Simulation summary

When GaLaO6Sc2 (space group R3, #146) (fixed LaGaAl2O6 cell) is calculated with MACE-MPA-0+D3(BJ) (machine-learned potential), the B_0 is 295 GPa.
When B2 AuLu (space group Pm-3m, #221) is calculated with PBEsol, the B_0 is 108 GPa.
When Ag3Br4K (space group Pm-3m, #221) is calculated with PET-OMAD-S (machine-learned potential), the B_0 is 42 GPa.
We ran PBEsol on YScGaN3 (space group P3m1) and found that its B_0 is 195 GPa.
We ran r²SCAN on N3Re4V (space group P-6m2, #187) and found that its B_0 is 406 GPa.
When LaGdPdTe3 (space group Cmcm) is calculated with r²SCAN, the B_0 is 57 GPa.
We ran PBEsol on AlAsBN (space group R3m, #160) ((0001) plane strained biaxially by -3%) and found that its B_0 is 182 GPa.
We ran r²SCAN on B2 RuTi (space group Pm-3m, #221) and found that its B_0 is 230 GPa.
We ran PBEsol on beta-cristobalite O2Si (space group I-42d, #122) ((001) plane strained biaxially by -3%) and found that its B_0 is 26 GPa. Experiment gives unstrained O2Si (amorphous, fused silica) a bulk modulus of 36.9 GPa (Corning 7940).
We ran PBEsol on RbYS2 (space group R-3m) (+0.8% biaxial strain in the (0001) plane) and found that its B_0 is 45 GPa.
When O3-NaO2Rh is calculated with PET-OMAD-S (machine-learned potential), the B_0 is 124 GPa.
When As3Ga2In (space group I-4m2, #119) is calculated with PBEsol, the B_0 is 63 GPa.
We ran r²SCAN on MoP (space group P-6m2) and found that its B_0 is 230 GPa. In experiments on it, the bulk modulus is 213 GPa (WC-type hexagonal, powder, 300 K, high-pressure synchrotron XRD).
We ran PET-OMAD-S (machine-learned potential) on Co2Si2Zr (space group I4/mmm, #139) and found that its B_0 is 182 GPa.
When WTeO6 (space group P4/mmm) is calculated with SevenNet-0 (machine-learned potential), the B_0 is 178 GPa.
We ran PET-OMAD-S (machine-learned potential) on ordered Sc0.5In0.5N (space group R-3m, #166) and found that its B_0 is 178 GPa.
We ran r²SCAN on AcO4Ta (space group C2/c, #15) and found that its B_0 is 104 GPa.
When ordered Mg2Sn0.5Si0.5 (space group P4/mmm, #123) is calculated with PBEsol, the B_0 is 50 GPa.
When ordered Cd0.5Hg0.5Te (space group R3m, #160) is calculated with PET-OMAD-S (machine-learned potential), the B_0 is 39 GPa.
We ran PBEsol on antifluorite Mg2Sn (1 GPa) and found that its B_0 is 48 GPa. In experiments on Mg2Sn (Fm-3m) at ambient pressure, the bulk modulus is 41.3 GPa (single crystal, from measured single-crystal elastic constants).
We ran PET-OMAD-S (machine-learned potential) on CuIr (space group P-6m2, #187) and found that its B_0 is 250 GPa.
We ran PBEsol on TaAl5 (space group P6322) and found that its B_0 is 115 GPa.
When Ta3Mo2N2 (space group I4/mmm) is calculated with r²SCAN, the B_0 is 297 GPa.
We ran PET-MAD-S 1.6 (machine-learned potential) on Al2Ga2SbAs3 (space group P3m1) (2 + 2 superlattice) and found that its B_0 is 63 GPa.
When BaHgO2 (space group R-3m, #166) is calculated with PBEsol, the B_0 is 52 GPa.
We ran PBE on Be2O4Si (space group I-42d, #122) and found that its B_0 is 189 GPa. When Be2O4Si (phenakite, R-3) is measured, the bulk modulus is 201 GPa (single crystal, isothermal, single-crystal XRD compression).
When ordered Al0.5Ga0.5N (space group P-4m2, #115) is calculated with PBEsol, the B_0 is 196 GPa.
When BiPtSe (space group P213, #198) is calculated with PET-OMAD-S (machine-learned potential), the B_0 is 100 GPa.
We ran PBEsol on rutile GeO2 (space group P42/mnm, #136) ((001) plane strained biaxially by -0.5%) and found that its B_0 is 239 GPa. In experiments on unstrained GeO2 (rutile structure, P42/mnm), the bulk modulus is 257.6 GPa (298 K, adiabatic).
When alpha-BMo is calculated with PBE, the B_0 is 311 GPa. In experiments on it, the bulk modulus is 311 GPa (powder, angle-dispersive X-ray diffraction in a diamond anvil cell).
We ran PET-OMAD-S (machine-learned potential) on C2TaZr (space group P4/mmm, #123) and found that its B_0 is 261 GPa.
When Li3WO3F3 (space group Cm) is calculated with r²SCAN+rVV10, the B_0 is 87 GPa.